Formula  Space group  System  measured  Theory  Remark  Theoretical VBM–CBM gap [eV]
ClH12N7P2  P-1  -  -  r2SCAN+rVV10  -  5.28
IInPbTe  C2/m  -  -  rev-vdW-DF2  -  0.50
Se2TlY  P6_3/mmc  -  -  r2SCAN+rVV10  -  1.46
C6H15Cl3N3P3  P-1  -  -  r2SCAN+rVV10  -  3.38
Ag3Cl2F6Pu  P-1  -  -  hybrid DFT (HSE06)  -  0.10
c-BP  -  structure relaxed at the r²SCAN level  band gap 2.0 eV (300 K)  hybrid DFT (HSE06)  -  1.97
AgAl3Ca3Mg2Tl6  F222  -  -  DFT (LDA)  -  0.00
ordered Mg3In0.25Ga0.75  P4/mmm  -  -  DFT (r2SCAN)  -  0.00
Hg2Zn3CdSe6  P1  -  -  DD-r2SCANH  -  1.36
GaHfSe  P4/nmm  -  -  DFT (r2SCAN)  -  0.00
CuO  R-3c  -  -  r2SCAN+U+rVV10  -  1.37
Cl7PoZr3  P1  -  -  r2SCAN+rVV10  -  0.66
GaIn2S3Si  P-3m1  -  -  HSE06+D3  -  1.51
B2BaO3S3Zr  P1  -  -  AM05  -  2.28
Au2MgY  P4/mmm  -  -  hybrid DFT (HSE06)  -  0.00
AsMnORh  Pmmn  AFM ↑↑↓↓  -  hybrid DFT (HSE06)  -  0.00
In5Sc3  Cmmm  -  -  DFT-PBEsol  -  0.00
BaRhInSn  R3m  -  -  hybrid DFT (HSE06)  -  0.00
K4Np3O12Sc  Im-3m  -  -  DFT (r2SCAN)  -  0.39
Cu2PbTe3  Imm2  at 2 GPa  -  DFT (r2SCAN)  -  0.00
Al31As32Be  P-43m  -  -  DFT (r2SCAN)  -  0.00
Cr5Ir  P4/mmm  (001) plane strained biaxially by +3%  -  DFT (r2SCAN)  doubtful  0.00
La6CuSe5  C2/m  -  -  r2SCAN+rVV10  -  0.00
AsP3Sc8Te4  R-3m  -  -  DFT (LDA)  -  0.00
ordered Ba0.5Sr0.5MoO3  I4/mmm  -  -  hybrid DFT (HSE06)  -  1.00
zircon-type O4PSc  -  +2.4% strain along the [100] axis, no transverse cell relaxation  unstrained O4PSc (I41/amd): band gap 7.2 eV  DFT (LDA)  -  4.33
Ca3TeO6  R-3  -  -  hybrid DFT (HSE06)  -  4.96
LiSmSn  P6_3mc  -  -  hybrid DFT (HSE06)  4f levels left out  0.00
GeMgO8P2  C2/m  ε_[001] = +1%, uniaxial  -  DFT (r2SCAN)  -  4.33
ordered Mg0.5Zn0.5S0.25Te0.75  Pmm2  with the lattice vectors of Mg2Cd2STe3  -  DFT (r2SCAN)  -  1.50
BrS2Sb2ScSe2  C2/m  ε_[010] = +2%, uniaxial  -  HSE06+D3(BJ)  -  1.75
AlAuHf  F-43m  -  -  hybrid DFT (HSE06)  -  0.94